Simulation summary

compound, space group, experiment, theory, Curie transition temperature [K], magnetic transition temperature from mean-field theory (MFT) [K], Weiss temperature θW [K], spin wave (SW) bandwidth WSW [meV], spin-wave stiffness [meV Å²], Aex [pJ/m]
Mn3Ca2O8, C2/m, "Curie-Weiss temperature = -150.5 K (by magnetic susceptibility, on a polycrystal)", r²SCAN+U, 13, 32, 32, 13, 4.4, 0.10